DFT results

1. La4Au3Ge (Pmm2, orthorhombic): DFT (r2SCAN) bulk modulus (K) 67.2 GPa
2. InAsSe3S (P1, triclinic): r2SCAN+rVV10 bulk modulus (K) 21.9 GPa
3. Y3NiIn3Ge2 (P-62m, hexagonal): DFT (r2SCAN) bulk modulus (K) 81.4 GPa
4. C16H20N10O8Zn (P-1): r2SCAN+rVV10 bulk modulus (K) 12.9 GPa
5. Y2Si2O7 (P21/m): DFT (r2SCAN) bulk modulus (K) 114 GPa; vs lab value: Y2Si2O7 (γ, P21/c): bulk modulus = 112 GPa (ceramic)
6. Ba5Sr6Ca (Immm, orthorhombic): DFT (r2SCAN) bulk modulus (K) 10.7 GPa
7. Ba2ScO3Br (P4/nmm): DFT (r2SCAN) bulk modulus (K) 46.6 GPa
8. V2Ru3Zn (P4/mmm, tetragonal): DFT (r2SCAN) bulk modulus (K) 237 GPa
9. AgCuO2 (P2_1/c, monoclinic): DFT (r2SCAN) bulk modulus (K) 95.9 GPa; vs lab value: AgCuO2 (C2/m): bulk modulus = 118.2 GPa (high-pressure X-ray powder diffraction to 36 GPa)
10. MgGa2Te2Se2 (C2, monoclinic): r2SCAN+rVV10 bulk modulus (K) 36.3 GPa
11. La21Mn8C12Sb7 (Fm-3m, cubic): DFT (r2SCAN) bulk modulus (K) 57.7 GPa
12. MgHf2O5 (Cmcm): DFT (r2SCAN) bulk modulus (K) 160 GPa
13. Zr2O(AsO4)2 (C2/m, monoclinic): DFT (r2SCAN) bulk modulus (K) 59.8 GPa
14. ScTaS4 (P2/m): r2SCAN+rVV10 bulk modulus (K) 30.8 GPa